| Formula | Space group | System | lab value | Functional | Mean atomic volume [Å³/atom] |
|---|---|---|---|---|---|
| Mg3K2SiP4 | C222 | - | - | DFT-HSE06 | 24 |
| scandium orthovanadate (ScVO4) | P-43m | - | ScVO4 (I41/amd): volume 11.72 Å³/atom (diffraction) | DFT-r2SCAN | 13 |
| TlRb2I3 | P-3m1 | - | - | DFT-r2SCAN | 41 |
| CdHgRh | I4/mmm | - | - | DFT-r2SCAN | 21 |
| CsScW2O8 | P-3m1 | - | - | DFT-r2SCAN | 20 |
| Al3MoSc3Ge2 | P-62m | - | - | DFT-PBEsol | 18 |
| Cu2SiSe3 | Cc | - | - | DFT-HSE06 | 21 |
| NaAs2F7 | Imm2 | - | - | r²SCAN+rVV10 | 13 |
| SnCs | I-4 | - | SnCs (I41/acd): volume 45.51 Å³/atom (295 K, diffraction) | DFT-r2SCAN | 53 |
| Cs2AgSbCl6 double perovskite | Fm-3m | - | volume 30.32 Å³/atom (213 K, diffraction) | WC | 29 |
| Pt4Na3B2 | Amm2 | - | - | DFT-PBEsol | 17 |
| PtIrSi2 | P4/mmm | - | - | PET-OMat-S (machine-learned potential) | 14 |
| rock-salt titanium(III) nitride | - | biaxial ε_∥ = +1%, (110) plane | unstrained TiN (Fm-3m): volume 9.51 Å³/atom (diffraction) | MEAM (force field) | 10 |
| Bi3Sr2K3Se8 | R-3m | - | - | r²SCAN+rVV10 | 30 |
| carborundum (SiC) | P3m1 | at 5 GPa | SiC (R3m) at ambient pressure: volume 10.34 Å³/atom (diffraction) | Tersoff (force field) | 10 |
| GaMgSc | P4/nmm | - | - | DFT-r2SCAN | 20 |
| RbLiMg2Te3 | P3m1 | - | - | r²SCAN+rVV10 | 33 |
| Al5CuTa2 | P4/mmm | - | - | DFT-PBEsol | 15 |
| SnScCuSe3 | Ama2 | - | - | DFT-r2SCAN | 23 |
| Ag2SiTe3 | Imm2 | - | - | DFT-r2SCAN | 31 |
| AuAgBa2 | Amm2 | - | - | DFT-r2SCAN | 35 |
| RuNbGe2 | I-4m2 | - | - | PET-OMat-S (machine-learned potential) | 16 |
| RhBi | Pnma | - | RhBi (P63/mmc): volume 20.55 Å³/atom (diffraction) | DFT-r2SCAN | 21 |
| wurtzite gallium mononitride | P63mc | biaxial ε_∥ = -1%, (0001) plane | unstrained GaN (P63mc): volume 11.52 Å³/atom (diffraction) | SCAN | 11 |
| LaCaF5 | I41md | - | - | DFT-r2SCAN | 13 |
| Ni3CuO4 | C2/m | - | - | DFT-r2SCAN | 9 |
| NiMnSnS4 | P2/m | - | - | DFT-r2SCAN | 19 |
| cubic potassium metatantalate | - | at 15 GPa | KTaO3 (Pm-3m) at ambient pressure: volume 12.69 Å³/atom (298 K, diffraction) | LAK | 12 |
| Tl2Pd5Se2 | P4/mmm | - | - | r²SCAN+rVV10 | 19 |
| PtThSi | I41md | - | - | r²SCAN+rVV10 | 21 |
| ordered ZnS0.5Te0.5 | P3m1 | biaxial ε_∥ = -3%, (0001) plane | - | DFT-PBE | 24 |
| NbRuSrO6 | P-31m | - | - | DFT-r2SCAN | 14 |